C40 niobium disilicide (P6422, No. 181) by r2SCAN => shear modulus 152 GPa, Young's modulus 358 GPa; vs measured: shear modulus 153.2 GPa (single crystal, resonant ultrasound spectroscopy), Young's modulus 362 GPa
Ba2Mo2F11 (P32) by r2SCAN+U => electrons per atom (filled shells, Ba 5p) 5.9, band centre from the valence band top (filled shells, Ba 5p) -11.10 eV, electrons per atom (filled shells, Mo 4d) 3.6, band centre from the valence band top (filled shells, Mo 4d) -3.39 eV, electrons per atom (filled shells, F 2p) 5.7, band centre from the valence band top (filled shells, F 2p) -4.33 eV